With r²SCAN, we obtain for TiV2W [P4/mmm] a magnetic polarization J of 0.49 T and an electron spin polarisation at ε_F of -24 %. With HSE06 + spin-orbit coupling, we obtain for the Si0.71875Ge0.28125–Si0.90625Ge0.09375 heterointerface grown on Si(001) a barrier height for electrons going from Si0.71875Ge0.28125 to Si0.90625Ge0.09375 of -0.064 eV, a barrier height for holes going from Si0.71875Ge0.28125 to Si0.90625Ge0.09375 of 0.195 eV, a calculated band gap of Si0.71875Ge0.28125 of 0.915 eV and a calculated band gap of Si0.90625Ge0.09375 of 1.046 eV. With HSE12, we obtain for V5Se2 [I4/mmm] (sheared by +3% between the [100] and [001] axes) a N(E) within ~0.2 eV of E_F of 0.467 states/eV per atom. Calculations on HfZrTiRh [Imm2] with r²SCAN yield a mean Bader charge on hafnium atoms of 0.86 e, a mean Bader charge on zirconium atoms of 0.64 e, a mean Bader charge on titanium atoms of 0.63 e and a mean Bader charge on rhodium atoms of -2.13 e. Calculations on K2PtCl6-type rubidium hexachlorotellurate with vdW-DF2 yield a cell volume per atom of 31.9 A^3/atom. Experiment gives Rb2TeCl6 (Fm-3m) a volume of 29.66 Å³/atom (diffraction). Calculations on K2ZrGeS5 [Cmc21] with r2SCAN+rVV10 yield an energy offset between the first and second valence bands of 0.00 eV. With r2SCAN+rVV10, we obtain for Ag3TaTe4 [P-43m] a root-mean-square displacement of Ag along one axis at 298 K of 0.167 Å, a root-mean-square displacement of Ta along one axis at 298 K of 0.114 Å and a root-mean-square displacement of Te along one axis at 298 K of 0.144 Å. Calculations on BaCuMgF7 [P21/c] with r²SCAN yield an incompressibility of 67 GPa. Calculations on FeNiIr2 [I-4m2] with r²SCAN yield an unscreened Drude plasma energy of 4.00 eV, a lowest principal unscreened plasma frequency of 3.75 eV, a localised surface plasmon Q factor (−ε_1/ε_2) for 633 nm light of 0.04, an α_s (opaque sample) of 32 %, a visible light transmittance of a 10 nm film of 8 % and a spectral extent of optical hyperbolicity of 0.00 eV. With r2SCAN+rVV10, we obtain for HgS2O6F2 [P-3] a magnitude of e²qQ/h at the O site of 8.20 MHz, a highest O NQR frequency of 2.44 MHz, a principal EFG component V_zz at the F site of 24.4 ×10²¹ V/m² and a F-site field-gradient asymmetry parameter of 0.00. Calculations on Tl2Cu2SnTe4(112) surface [Ibam] with r²SCAN yield a surface energy of 0.18 J m-2. With r2SCAN+U, we obtain for monoclinic perovskite bismuth manganite [C2/c] a net magnetic moment μ of 0.80 μB per atom. Experiment gives it a saturation moment per atom of 0.784 μB (monoclinic distorted perovskite, magnetization). With r²SCAN, we obtain for Y3VC2N2 [P63/mmc] a calculated density of 5.74 g/cm³, an energy above the convex hull of competing phases of 24 meV/atom, a cohesive energy per atom of 6.47 eV atom⁻¹ and a N(E_F) of 0.19 per eV per atom. With r2SCAN+rVV10, we obtain for La5HgTe4 [I4/m] a wavelength of the dip in R(λ) of 510 nm and a reflectance at the dip of 19 %. With r2SCAN+rVV10 with HSE06 band edges, we obtain for nickel incorporated on the lithium sublattice (Ni_Li) in beta-NaFeO2-type lithium indium diselenide (remark: further charges may be stable) a full width at half maximum of the emission band at room temperature for hole capture at charge 0 of 0.26 eV. Calculations on α-lanthanum with revPBE+D3 yield an elastic constant C33 of 61.7 GPa, an elastic constant C44 of 16.6 GPa and an elastic constant C66 of 18.4 GPa. With r²SCAN, we obtain for LaYPd4 [Cmcm] a nearest-neighbour spacing d(Pd–Pd) of 2.72 Å, a shortest Y–Pd distance of 2.93 Å and a shortest La–Pd distance of 2.94 Å. With r2SCAN+U, we obtain for GaCrF6 [R-3] a T_Curie of 4.1 K, a T_MF of 5.2 K, a θ_CW of 5.2 K, a magnon bandwidth of 1.2 meV, a spin wave stiffness D of 3.8 meV Å² and an exchange constant A of 0.05 pJ/m. Calculations on SrRhF6 [R-3] with r²SCAN yield an energy above the ground-state hull of 0.0 meV/atom, a cohesive energy per atom of 4.28 eV atom⁻¹ and a calculated density of 4.96 g/cm³. Calculations on KNa2GaO3 [Pnma] with r²SCAN yield a percentage change in lattice constant a for a volume change of 1% of 0.30, a percent change in lattice parameter b per 1% change in volume of 0.26 and a percent expansion of the c axis for 1% volume expansion of 0.45. Calculations on Ru3ZnGe2 [P4/mmm] with OFR2 yield a N(E) within ~0.4 eV of E_F of 0.671 states/eV per atom. With r²SCAN, we obtain for FeNiPd [I4mm] an iron site moment of 3.16 Bohr magnetons, a nickel site moment of 0.85 Bohr magnetons and a palladium site moment of 0.29 Bohr magnetons. With r²SCAN, we obtain for Ag9Al2Sn [P4/mmm] an incompressibility of 99 GPa. With r²SCAN, we obtain for Sc5InAl2 [I4/mcm] a nearest-neighbour spacing d(Al–Al) of 2.70 Å, a shortest Sc–Al distance of 2.90 Å and a shortest Sc–In distance of 3.09 Å. With r2SCAN+rVV10, we obtain for the Mössbauer hyperfine parameters of 155Gd in Gd2SbI2 [P-3m1] a Gd Mössbauer isomer shift with respect to a source in SmPd3 of 0.62 mm/s, a nuclear quadrupole coupling constant of gadolinium of -0.19 mm/s, a principal EFG component V_zz at the Gd site of -0.43 ×10²¹ V/m² and a Gd-site field-gradient asymmetry parameter of 0.00. Calculations on LaSc2NiIr2Sn3 [Amm2] with r²SCAN yield a Fermi-level density of states g(E_F) in the presence of SOC of 0.41 per eV per atom. Calculations on Ni3CuBe4 [Im-3m] with r²SCAN yield a cell volume per atom of 8.9 A^3/atom. With r2SCAN+rVV10, we obtain for La10Se19 [P42/n] a formation energy per atom of -2.10 eV atom⁻¹. Calculations on Mn2Be6SnAs6 [P-31m] with r²SCAN yield a shear modulus of elasticity of 44 GPa and a Young's modulus of 111 GPa. With r²SCAN, we obtain for YNiRuP2 [I-4m2] a phosphorus 3p occupation number per atom of 3.5 and an occupied P 3p band centre relative to E_F of -5.43 eV. With the RPA on the volume (on r2SCAN's orbitals), we obtain for B28C3 [P1] an equilibrium volume V_0 within the random phase approximation (RPA) of 7.21 A^3/atom. Calculations on Mg2Pt13Ag5 [R3m] with r²SCAN yield a formation energy per atom of -0.27 eV atom⁻¹.